First-principles data

When Sr2CdGe2OS6 (P-421m) is calculated with BEEF-vdW, the calculated least direct gap is 2.41 eV. In experiments on it, the band gap is 2.95 eV (tetragonal). When MoNp2LiO8 (Cmmm) is calculated with DFT (r2SCAN), the calculated least direct gap is 0.30 eV. When rutile germanium dioxide (P4_2/mnm) is calculated with B3LYP, the calculated least direct gap is 3.65 eV, the density is 6.08 g/cm³ and the energy above competing phases is 76 meV/atom. When it is measured, the band gap is 4.68 eV (rutile, 10 K, optical absorption) and the density is 6.239 g/cm³ (tetragonal, 298 K). When VMn2O4 (I4_1/amd) is calculated with r2SCAN+U, the calculated least direct gap is 0.89 eV. When In4AuBiSe8 (R3m) is calculated with hybrid DFT (HSE06), the calculated least direct gap is 0.57 eV, the calculated band gap with spin-orbit coupling is 0.25 eV and the calculated least direct gap with spin-orbit coupling is 0.50 eV. We ran hybrid DFT (HSE06) on C16H14Ag4I5N (Pc) and found that its calculated least direct gap is 1.98 eV, its calculated band gap with spin-orbit coupling is 1.78 eV and its calculated least direct gap with spin-orbit coupling is 1.78 eV. When NaLu(SO4)2 (P21/m) is calculated with hybrid DFT (HSE06), the calculated least direct gap is 7.94 eV and the calculated band gap with spin-orbit coupling is 7.83 eV. We ran r2SCAN+rVV10 on C4H6ClN3O4 (P21/c) and found that its calculated least direct gap is 3.37 eV. We ran hybrid DFT (HSE06) on tricalcium phosphate (Amm2) and found that its calculated least direct gap is 6.44 eV and its calculated band gap with spin-orbit coupling is 6.40 eV. We ran DFT (r2SCAN) on BiGaO3 (Pmc21) and found that its calculated least direct gap is 3.23 eV and its calculated band gap with spin-orbit coupling is 2.72 eV. When C15H10F3NO2 (P2_1) is calculated with hybrid DFT (HSE06), the calculated least direct gap is 3.68 eV and the calculated band gap with spin-orbit coupling is 3.66 eV. We ran hybrid DFT (HSE06) on ReMgRa2O6 (Fm-3m) and found that its calculated least direct gap is 1.25 eV. When GaZnON (Pmc2_1) is calculated with hybrid DFT (HSE06), the calculated least direct gap is 1.82 eV and the calculated band gap with spin-orbit coupling is 1.79 eV. When ScZn2F7 (P-1) (spin-restricted) is calculated with DFT (r2SCAN), the calculated least direct gap is 5.60 eV. When LiFeV(PO4)2F2 (P1) is calculated with r2SCAN+U, the calculated least direct gap is 1.56 eV. We ran hybrid DFT (HSE06) on Rb2UI5Cl (I4mm) and found that its calculated least direct gap is 2.67 eV.